DFT results

* Ce2Co3Ga5 (Ibam): r2SCAN meta-GGA volume per atom 17.0 Å³/atom
* orthorhombic La2PtSi2Ge (Pmm2): r2SCAN meta-GGA cell parameter a 4.377 Å, cell length b 4.264 Å, cell length c 7.219 Å, density ρ 7.415 g cm⁻³, mean distance to the closest neighbouring atom 2.674 Å, average distance from Ge to its 3 nearest neighbors 2.480 Å
* orthorhombic YRhPtAu (Pmmm): HSE06 hybrid DFT lowest optical phonon frequency at Γ (imaginary shown as negative) 96.34 cm⁻¹
* hexagonal TlAg3CdTiO6 (P-6c2): DD-r²SCANH with spin-orbit coupling difference between the lowest direct and fundamental band gaps (E_dir − Eg) in DD-r2SCANH 0.02 eV
* ilmenite-type NaNbO3 (R-3): r²SCAN+D3(BJ) volume per atom 12.6 Å³/atom [observed: volume = 12.83 Å³/atom (diffraction)]
* orthorhombic NiTh3N2 (Cmcm): r2SCAN meta-GGA volume per atom 18.5 Å³/atom
* hexagonal V36Rh17IrC18 (P-6m2): r2SCAN meta-GGA magnetic moment 0.00 μB per atom
* monoclinic Mg5Cu4 (C2/m): r2SCAN meta-GGA plasma energy 6.87 eV, root mean square (RMS) electron velocity on the Fermi surface 10.6 ×10⁵ m/s, λ × ρ0 11.6 ×10⁻¹⁶ Ω m², plasma frequency along the direction where it is lowest 6.50 eV, highest plasma frequency ωp in any direction 7.38 eV, ρ0λ along the best axis 10.1 ×10⁻¹⁶ Ω m²